Simulation summary

Compound; Symmetry; Case; Method; Remark; Result; experiment
amorphous Si-La-B-O-N (cation ratio Si:La:B = 54:40:6, N/(N+O) = 0.35); -; -; r2SCAN+rVV10; a learned potential made the glass; "average Z*(B) 1.97 e; average Z*(La) 4.02 e; average Z*(N) -2.49 e; average Z*(O) -2.16 e; average Z*(Si) 3.16 e"; -
AuAgF2; R-3m; -; r2SCAN; -; "silver 4d occupation number per atom 9.9; centre of gravity of the occupied Ag 4d states with respect to the Fermi energy -2.57 eV; gold 5d occupation number per atom 9.5; centre of gravity of the occupied Au 5d states with respect to the Fermi energy -2.80 eV; fluorine 2p occupation number per atom 5.6; centre of gravity of the occupied F 2p states with respect to the Fermi energy -5.14 eV"; -
Ti2Si(101) slab; Immm; -; r2SCAN; -; work function φ 4.36 eV; -
rock-salt CaTe; Fm-3m; -; r2SCAN+rVV10; -; "band gap pressure coefficient -67.8 meV/GPa; theoretical bandgap volume deformation potential α_V 2.82 eV; theoretical volume deformation potential of the minimum direct band gap 1.42 eV; bulk modulus −V(∂P/∂V) 41.6 GPa"; bulk modulus 42 GPa (powder)
Cs2SiH4F2; C2/m; -; r2SCAN; -; "EFG V_zz (H) 0.96 ×10²¹ V/m²; asymmetry parameter of the electric field gradient at H 0.10; magnitude of e²qQ/h at the H site 0.067 MHz; frequency of the uppermost H NQR line 0.052 MHz; EFG V_zz (F) 10.0 ×10²¹ V/m²; asymmetry parameter of the electric field gradient at F 0.07"; -
GaBa4(101) slab; I4/m; film thickness 11.6 Å; WC; -; density of states within about 0.2 eV of the Fermi energy 1.257 states/eV per atom; -
zinc-blende AlP; F-43m; electrons; r2SCAN + spin-orbit coupling; -; "largest ratio of power factor to scattering time at room temperature 8.2 ×10¹⁰ W/(m K² s); largest ratio of power factor to scattering time at 600 K 23 ×10¹⁰ W/(m K² s); largest ratio of power factor to scattering time at 900 K 44 ×10¹⁰ W/(m K² s)"; -
Rh2Cu3; R-3m; +0.5% biaxial strain in the (0001) plane; PET-MAD-S 1.6 (machine-learned potential); without LO-TO splitting; ω_max(Γ) 239 cm^-1; -
PtS1.771Se0.229; P-3m1; random solid solution; HSE06; -; "theoretical SOC-corrected band gap 1.14 eV; theoretical min. direct gap 1.61 eV"; -
N2H8MnSO4F3; P21/c; -; r2SCAN+U+rVV10; -; "highest spin moment in any atom-centred sphere 3.24 μB; avg. spin splitting (VBM − 1 eV to VBM) 0.001 eV; splitting between spin-up and spin-down bands averaged over the bottom 1 eV of empty states 0.002 eV; min E(other magnetic orders) − min E(altermagnetic orders) 0.0 meV per magnetic atom"; -
KRbS; F-43m; -; PBEsol; -; static ε_r 6.3; -
Sn2Pt3Ca; P6/mmm; -; r2SCAN; -; "plasma energy 5.45 eV; root-mean-square Fermi velocity 5.94 ×10⁵ m/s; figure of merit ρ_0λ 12.5 ×10⁻¹⁶ Ω m²; lowest Drude plasma frequency 3.65 eV; highest plasma frequency ω_p in any direction 7.91 eV; ρ_0λ along the best axis 6.90 ×10⁻¹⁶ Ω m²"; -
SnHfSi2O7; C2; F-for-O substitution, Wyckoff site 4c, atomic coordinates 0.14, 0.19, 0.26; r2SCAN with HSE06 band edges; -; "(0/+1) charge transition level above the VBM 2.68 eV; (0/+1) charge transition level below the CBM 1.49 eV"; -
Sc3LaO6; R-3; -; LDA; -; theoretical direct gap E_g,dir 4.057 eV; -
RuCoSr2Si2; P-4m2; -; r2SCAN+rVV10; -; magnetization M 0.09 Bohr magnetons per atom; -
Sc4Ge3; I-43d; -; r2SCAN; metallic, and in good metals electrons carry most of the heat; "ratio of bulk modulus to shear modulus 1.58; longitudinal sound velocity 5.86 km s⁻¹; shear wave velocity 3.44 km s⁻¹; mean sound velocity v_m 3.81 km s⁻¹; Debye characteristic temperature 417 K; lower limit of lattice thermal conductivity 0.96 W m⁻¹ K⁻¹"; -